Calculated properties

Q: What does r²SCAN+U give for Tl2AgPu3O12 (R-3m)?
A: The energy above the convex hull is 229 meV per atom and the ρ is 8.17 g/cm3.

Q: What does r²SCAN give for LaIr2O6 (P-31m)?
A: The energy above the convex hull is 56 meV per atom, the cohesive energy per atom is 5.57 eV/atom, the ρ is 8.38 g/cm3 and the DFT+SOC formation energy is -1.688 eV/atom.

Task: estimate the r²SCAN result for Ba2CaO3 (P-3m1).
Answer: energy above the convex hull 89 meV per atom, cohesive energy per atom 5.27 eV/atom and ρ 5.39 g/cm3

Q: What does r²SCAN+rVV10 give for CsTbCdSe3 (Cmcm) (remark: 4f levels left out)?
A: The energy above the convex hull is 0.0 meV per atom and the ρ is 5.70 g/cm3.
Experimentally, it has a density of 5.682 g/cm³ (orthorhombic, 153 K, X-ray density).

Task: estimate the r²SCAN result for Zn2Te3O8 (C2/c).
Answer: energy above the convex hull 0.0 meV per atom, cohesive energy per atom 3.78 eV/atom, ρ 5.54 g/cm3 and DFT+SOC formation energy -1.267 eV/atom
Measurements on Zn2Te3O8 (C2/c) find a formation enthalpy of -1722 kJ/mol (powder, 298.15 K, acid-solution calorimetry in 5 N HCl).

Q: What does r²SCAN+rVV10 give for PuCl4F (I4/m)?
A: The energy above the convex hull is 121 meV per atom, the cohesive energy per atom is 3.71 eV/atom, the ρ is 4.20 g/cm3 and the DFT+SOC formation energy is -2.120 eV/atom.

Q: What does r²SCAN give for LiAg(NO3)2 (C2/c)?
A: The energy above the convex hull is 35 meV per atom, the cohesive energy per atom is 3.74 eV/atom and the ρ is 3.41 g/cm3.

Task: estimate the r²SCAN+rVV10 result for PbSn5Cl12 (C2/m).
Answer: energy above the convex hull 97 meV per atom, cohesive energy per atom 3.17 eV/atom, ρ 3.84 g/cm3 and DFT+SOC formation energy -1.136 eV/atom